DFT results

crystal; space group; system; method; remark; average volume per atom [Å³ per atom]; observed
MgAu2; No. 139; -; DFT-r2SCAN; -; 18; -
Mg3Rh2Ag; No. 65; -; DFT-r2SCAN; -; 16; -
ZrAl3-type MnPd3; -; +1% biaxial strain in the (100) plane; DFT-PBEsol; -; 14; unstrained MnPd3 (I4/mmm): volume 14.83 Å³/atom (diffraction)
Sr2Ge; No. 225; -1% uniaxial strain along [111]; AM05; -; 36; unstrained Sr2Ge (Pnma): volume 33.67 Å³/atom (diffraction)
Ba2RuAlO6; No. 225; -; DFT-PBEsol; not the ground state; 12; -
V6O13; No. 12; -; DFT-HSE06; -; 11; volume 11.49 Å³/atom (diffraction)
Sc4PdGe3; No. 25; -; DFT-r2SCAN; -; 19; -
Ca2PdPt4Si3; No. 115; -; DFT-r2SCAN; -; 18; -
TaAgGe2; No. 129; -; DFT-PBEsol; -; 16; -
Al2TeSSe; No. 9; -; DFT-HSE06; -; 29; -
Y8CTe4S3; No. 166; -; DFT-r2SCAN; -; 24; -
CsTi6Ge4Si2Te6; No. 69; -; DFT-r2SCAN; -; 26; -
RaBaPt; No. 216; -; r2SCAN+rVV10; -; 38; -
Cs2UO2Br4; No. 14; -; r2SCAN+rVV10; -; 33; volume 33.64 Å³/atom (diffraction)
RaLaFe2O5; No. 123; -; DFT-r2SCAN; -; 14; -
La3Cu3Si; C2/m; -; DFT-r2SCAN; -; 24; -